Simulation summary

According to MS2, LaAl6 in Pm-3m, #221 has a lowest optical phonon at the zone centre (negative if imaginary) of -74.51 cm⁻¹.
According to anisotropic Eliashberg theory in r²SCAN, CaYHg2 in Fm-3m, #225 has a superconducting temperature by anisotropic Eliashberg theory in r2SCAN of 0.2 K.
According to r²SCAN+U, CrSi2O6 in C2, #5 has a volume of 13.2 Å³ per atom.
According to PET-OMAD-S (machine-learned potential), CuAu-I ordered InGaAs2 has a shear modulus (Hill average) of 28.83 GPa, a Young's modulus (Hill average) of 74.15 GPa, an elastic constant C11 of 103.5 GPa, an elastic constant C12 of 23.87 GPa, an elastic constant C13 of 44.81 GPa and an elastic constant C33 of 85.25 GPa.
At the r²SCAN level, Sc3Pd3BeSi2 in P-62m, #189 shows a formation energy of -0.90 eV per atom.
In the lab, unstrained WC (P-6m2) shows a volume of 10.38 Å³/atom (300 K, diffraction). According to SevenNet-0 (machine-learned potential), hexagonal WC (under biaxial strain of +1% in the (0001) plane) has a volume of 10.7 Å³ per atom.
According to r²SCAN, Nb3CAs in Cmcm has a magnetic moment of 0.00 μB per atom.
At the r²SCAN level, Na2BiCuBr6 in R3, #146 shows an electronic permittivity of 3.92.
According to HSE, Ba3CdHf4O12 in Amm2, #38 has a magnetic moment of 0.00 μB per atom.
Measurements on unstrained GaAs (cubic, F-43m) find a band gap of 1.4 eV (298 K). According to PBE0, zinc blende GaAs in F-43m, #216 (under biaxial strain of +1.5% in the (001) plane) has a theoretical smallest direct gap of 1.804 eV.
At the GGA-PBEsol level, Hf2ZrSiO8 in Pm, #6 (in the Hf2ZrTiO8 lattice) shows a mean distance to the nearest neighbour of 1.900 Å and a mean distance from the Si site to its 7 nearest neighbours of 2.058 Å.
According to MACE-MPA-0 (machine-learned potential), RhIrAl2 in P4/mmm, #123 has an elastic constant C44 of 125.4 GPa, a Poisson's ratio (Hill average) of 0.297, a longitudinal speed of sound in a polycrystal of 5.922 km/s, a transverse speed of sound in a polycrystal of 3.182 km/s and an elastic Debye temperature of 443.4 K.